Laboratory data

In the laboratory, NiH7C5N2ClO4 (Pna21, Z = 4, 293 K, diffraction) shows a unit cell volume of 882.2 Å³.
In the laboratory, Co3Sn2S2 (R-3m, hexagonal axes, Z = 3, powder X-ray diffraction) shows a unit cell volume of 328.5 Å³.
According to lab measurements, FeH4C2O6 (C2/c, 52 atoms per cell, 293 K, diffraction) has a unit cell volume of 518.6 Å³.
According to lab measurements, NdAuPb (CaIn2 type, P63/mmc, Z = 2, X-ray powder diffraction) has a unit cell volume of 149.9 Å³.
In the laboratory, SnC4N2H6S2 (Pmmn, Z = 2, 174 K, diffraction) shows a unit cell volume of 417.7 Å³.
In the laboratory, K2B4H4O9 (Pbcn, Z = 4, 296 K, diffraction) shows a unit cell volume of 814.8 Å³.
According to lab measurements, GaFeO3 (orthorhombic Pc2_1n, Pna21, Z = 8, ceramic, 300 K, Pc2_1n setting, powder XRD) has a unit cell volume of 416.9 Å³.
According to lab measurements, Ge3Os2 (P-4c2, Z = 4, diffraction) has a unit cell volume of 300.4 Å³.
According to lab measurements, LiB3O5 (Pna21, 36 atoms per cell, 293 K, diffraction) has a unit cell volume of 320.3 Å³.
In the laboratory, Fe2CrGa (L2_1, Fm-3m, Z = 4) shows a unit cell volume of 197.5 Å³.
In the laboratory, NbClF8 (Pcca, 40 atoms per cell, diffraction) shows a unit cell volume of 607.1 Å³.
In the laboratory, AgGaS2 (chalcopyrite, I-42d, Z = 4) shows a unit cell volume of 341.5 Å³.
In the laboratory, Sr3YbRhO6 (R-3c, hexagonal axes, Z = 6, powder X-ray diffraction) shows a unit cell volume of 924.1 Å³.
According to lab measurements, CrSnRh2 (I4/mmm, 8 atoms per cell) has a unit cell volume of 119.8 Å³.
In the laboratory, Sr2CoClO3 (P4/nmm, 14 atoms per cell, diffraction) shows a unit cell volume of 217.9 Å³.
According to lab measurements, BaUPO6F (P21/c, Z = 4, 193 K, diffraction) has a unit cell volume of 594.5 Å³.
According to lab measurements, RhPb2F7 (P21/c, 40 atoms per cell, diffraction) has a unit cell volume of 583 Å³.
In the laboratory, KOs2O6 (Fd-3m, Z = 8) shows a unit cell volume of 1032 Å³.
According to lab measurements, Mg3Si4H2O12 (P-1, Z = 1, diffraction) has a unit cell volume of 226.9 Å³.
According to lab measurements, Be13Sb (NaZn13 type, Fm-3c, Z = 8, X-ray diffraction) has a unit cell volume of 1014 Å³.
In the laboratory, Mn4Si7 (tetragonal, P-4c2, Z = 4) shows a unit cell volume of 533.1 Å³.
According to lab measurements, MnFeGe (MnGeNi type, hexagonal, P63/mmc, Z = 2) has a unit cell volume of 76.18 Å³.
In the laboratory, OsO2 (P42/mnm, 6 atoms per cell, diffraction) shows a unit cell volume of 65.27 Å³.
In the laboratory, Th3Al2 (tetragonal, P4/mbm, 10 atoms per cell, X-ray diffraction) shows a unit cell volume of 278.9 Å³.